Simulation summary

According to DFT (r2SCAN), Hf₂TiNi₃PdAs₄ [Pm] has a Drude plasma energy ħΩ_p of 0.86 eV, a √⟨v_F²⟩ of 1.96 ×10⁵ m/s, a resistivity–mean free path product (ρλ) of 138 ×10⁻¹⁶ Ω m², a minimum unscreened plasma frequency of 0.55 eV, a largest principal value of ωp of 1.11 eV and a resistivity–mean free path product along the best axis of 80.7 ×10⁻¹⁶ Ω m².

At the hybrid DFT (HSE06) level, Sr3TaSb3O [Pnma] shows a computed minimum direct band gap of 1.44 eV.

According to HSE06 with spin–orbit coupling, electrons in B-V2O5 [C2/c] has a (S²σ/τ)_max at room temperature of 15 ×10¹⁰ W/(m K² s), a (S²σ/τ)_max at T = 600 K of 32 ×10¹⁰ W/(m K² s) and a (S²σ/τ)_max at T = 900 K of 50 ×10¹⁰ W/(m K² s).

At the DFT (r2SCAN) level, Ba₂Mg₃Ag₂ [C2/m] shows a G-modulus of 14.5 GPa, a modulus of elasticity of 37.2 GPa, a Poisson's ratio σ of 0.28, a density ρ of 4.45 g/cm^3, an inverse volume compressibility of 28.2 GPa and a universal anisotropy factor AU of 0.57.

According to vdW-DF3-opt2, ScZr₄TiSi₄ [P4/m] has a V/N of 18.0 Å³ per atom.

At the vdW-DF level, Ti₃CoNi₂Si₃ [P3m1] shows an electronic DOS in a window of about ±0.2 eV centered on the Fermi energy of 0.509 states/eV per atom.

According to r2SCAN+rVV10, AuInSe₂ [C2] has a number of electrons in occupied 5d states per Au atom of 9.6, an occupied Au 5d band center relative to the valence band maximum of -2.51 eV, a number of electrons in occupied 5s states per In atom of 1.1, an occupied In 5s band center relative to the valence band maximum of -5.49 eV, a number of electrons in occupied 5p states per In atom of 1.6 and a number of electrons in occupied 4p states per Se atom of 4.5.

According to r2SCAN+rVV10, C20H24N2O6S2 [P-1] has an elastic constant C24 of -1.9 GPa, an elastic constant C25 of 0.0 GPa, an elastic constant C26 of -0.2 GPa, an elastic constant C34 of 6.7 GPa, an elastic constant C35 of 3.6 GPa and an elastic constant C36 of 1.8 GPa.

When La (Fm-3m) is measured, the volume is 37.13 Å³/atom (diffraction). At the DFT (r2SCAN) level, hcp lanthanum shows a V/N of 39.1 Å³ per atom.

At the r2SCAN+rVV10 level, AgV₄Te₈ [F4̄3m] shows a Drude plasma energy ħΩ_p of 1.90 eV, a √⟨v_F²⟩ of 3.98 ×10⁵ m/s, a resistivity–mean free path product (ρλ) of 60.8 ×10⁻¹⁶ Ω m² and a degree of spin polarization of the current of -98 %.

According to DFT (r2SCAN), TiMnPt2Ga2 [P-3m1] has a number of electrons in occupied 4s states per Ga atom of 1.2, a DOS-weighted average of E − EF over occupied Ga 4s states of -7.43 eV, a number of electrons in occupied 4p states per Ga atom of 2.5 and a DOS-weighted average of E − EF over occupied Ga 4p states of -3.91 eV.

According to r2SCAN+U+rVV10, K3Fe2Cl9 [P-3m1] has a bulk modulus B of 26 GPa.

According to PBEsol+SOC, VRh [Cmmm] (+4.5% (100) biaxial strain, out-of-plane dimension fixed) has an electronic DOS in a window of about ±0.2 eV centered on the Fermi energy of 0.811 states/eV per atom and a Fermi velocity averaged over the Fermi surface of 2.336 10⁵ m/s.

According to DFT (r2SCAN), Pd₅GaP [P4/mmm] has a G-modulus of 67.9 GPa, a modulus of elasticity of 181 GPa, a Poisson's ratio σ of 0.33, a density ρ of 10.2 g/cm^3, an inverse volume compressibility of 181 GPa and a universal anisotropy factor AU of 0.54.

According to r2SCAN+rVV10 shifted to the HSE06 gap, Rb₃GaP₂ [Ibam] has a computed absorption onset energy minus bandgap of 0.25 eV, a direct absorption edge (α = 10 μm⁻¹) of 2.24 eV, a direct contribution to the absorption coefficient at 589 nm of 8.4 per μm and a limiting efficiency of a 0.5-micrometre-thick solar cell based on the direct absorption spectrum of 25.1 %.

According to r2SCAN+rVV10, NiPS₃ (nickel phosphorus trisulfide) [R3̄] (at T = 300 K) has a lattice thermal conductivity κL of 8.8 W/m·K, a kL (no isotope scattering) of 8.9 W/m·K, a lattice thermal conductivity κL for 100 nm grains of 5.4 W/m·K, a thermal diffusivity α (lattice only) of 4.6 mm²/s, a CV per unit volume of 1.90 MJ/(m³ K) and a heat-capacity-weighted mean anharmonic linewidth relative to frequency (%) of 1.1.